The element nitrogen has an ionization energy of 14.53 eV. The element oxygen has an ionization energy of 13.62 eV. The ionization energy of the fluorine atom is 17.42 eV. The ionization energy of neon is 21.56 eV.